| Crystal | Space group | Method | Least direct gap by evGW0 [eV] | expt. |
|---|---|---|---|---|
| monoclinic Ge2SeS | P2_1/m | evGW0 from r2SCAN | 1.77 | Ge2SeS (alloy, Pnma): smallest direct gap 1.38 eV (polarised absorption and photoreflectance) |